Computed values

- tetragonal YAg8Zn4 (I4/mmm): DFT (r2SCAN) colour parameter L* 90, CIE a* 0.00, colour coordinate b* 8, CIELAB chroma 8
- monoclinic NaY(PO4)F (C2/m), 300 K: DFT (r2SCAN) lattice thermal conductivity (kL) 2.0 W m-1 K-1, lattice thermal conductivity without isotope scattering 2.0 W m-1 K-1, κph with boundary scattering for 100 nm grains 1.7 W m-1 K-1, lattice thermal diffusivity αL 0.78 mm²/s, isochoric heat capacity Cv 2.51 MJ/(m³ K), Cv-weighted anharmonic phonon linewidth as % of frequency 5.2
- rhombohedral Ga4AlP2As3 (R3m): AK13 mh* (harmonic average over directions) 0.241 m_0
- orthorhombic CaPtBi (Pnma): DFT (r2SCAN) K0 78 GPa
- hexagonal ScH2I3 (P63/mmc): r2SCAN+rVV10 in-plane (ab) electron effective mass 1.9 m_0, electron effective mass along the c axis 0.45 m_0
- orthorhombic Cu4Ge2Se3S3 (Pmm2), superlattice, 1/1 stacking: vdW-DF average DOS within approximately ±0.4 eV of the Fermi level 0.174 states/eV per atom
- cubic CrTe2 (Pa-3): DFT (r2SCAN) net magnetic moment μ 0.0 μ_B/atom [observed: CrTe2 (P-3m1): saturation moment per atom = 0.7 μB (magnetisation)]
- Nb2CAs MAX phase: DFT (r2SCAN) cohesion energy 6.59 eV per atom
- Sc3ZrRh (C2/m): DFT (r2SCAN) electron count per formula unit in the interstitial region 0.08
- monoclinic Na2LiInF6 (P21/c): DFT (r2SCAN) shortest Li–F distance 2.02 Å, shortest In–F distance 2.08 Å, shortest Na–F distance 2.27 Å
- CaIn2Bi3 (C2/c): r2SCAN+rVV10 interband contribution to ε2 at 0.5 eV 144, interband contribution to ε2 at 0.75 eV 106, interband contribution to ε2 at 1 eV 69, interband contribution to ε2 at 1.25 eV 48, interband contribution to ε2 at 1.5 eV 34, interband contribution to ε2 at 2 eV 21
- AgAu2O4 (I41/a): DFT (r2SCAN) effective density of states in the valence band at 300 K 2e+20 cm^-3, valence-band separation Ev1 − Ev2 within the VBM spin channel 0.14 eV, E_VBM − E_VBM(opposite spin) 0.25 eV
- monoclinic RbHfSe2F (P21/m): r2SCAN+rVV10 shifted to the HSE06 gap calculated E_onset − Eg 0.36 eV, photon energy hν at the 10 per micron onset of direct absorption 2.57 eV, α_dir(589 nm) 0.00 per μm, photovoltaic efficiency limit of a 0.5 μm film from direct optical transitions 11.0 %
- cubic CoGe2 (Fm-3m): RPA@r2SCAN heat of formation 0.0 eV per atom
- Co2Si (Pnma): DFT (r2SCAN) Δa/a (%) per 1% ΔV/V 0.44, percent change in lattice parameter b per 1% change in volume 0.27, linear strain along c (%) per 1% increase in volume 0.29
- monoclinic Rb3SmDy2S6 (C2/m): r2SCAN+rVV10 shifted to the HSE06 gap long-wavelength refractive index 2.15, ε∞ 4.64, refractive index at 589 nm 2.25, double refraction at long wavelengths 0.092, birefringence at a wavelength of 589 nm 0.116, Abbe no. 15